DFT results

DFT-r2SCAN run on Hf2ZrC2 (hafnium zirconium carbide) (space group R-3m, rhombohedral) finished: mean atomic volume = 15.2 A^3/atom
DFT-r2SCAN run on Gd3SnO (gadolinium tin oxide) (space group Pnma, orthorhombic) finished: mean atomic volume = 23.0 A^3/atom
DFT-PBEsol run on BaIn5 (space group P6/mmm) finished: mean atomic volume = 28.2 A^3/atom
DFT-HSE06 run on MgV2P2O10 (space group C2/m, monoclinic), [010] axis strained uniaxially by -1% finished: mean atomic volume = 11.6 A^3/atom
r²SCAN+rVV10 run on CsLaTe4 (cesium lanthanum telluride) (space group P4/nbm, tetragonal) finished: mean atomic volume = 39.1 A^3/atom
MACE-MPA-0 (machine-learned potential) run on intermetallic Ta3WCo2 (space group Fmm2, orthorhombic), +1.5% biaxial strain parallel to (001) finished: mean atomic volume = 15.4 A^3/atom
PET-MAD-S 1.6+D3(BJ) (machine-learned potential) run on C9H5N (space group P-1, triclinic), at 4 GPa finished: mean atomic volume = 8.9 A^3/atom; vs experimental value: C9H5N (P-1) at ambient pressure: volume 11.57 Å³/atom (173 K, diffraction)
r²SCAN+rVV10 run on C26H30Co2N16O6 (space group P-1, triclinic) finished: mean atomic volume = 9.6 A^3/atom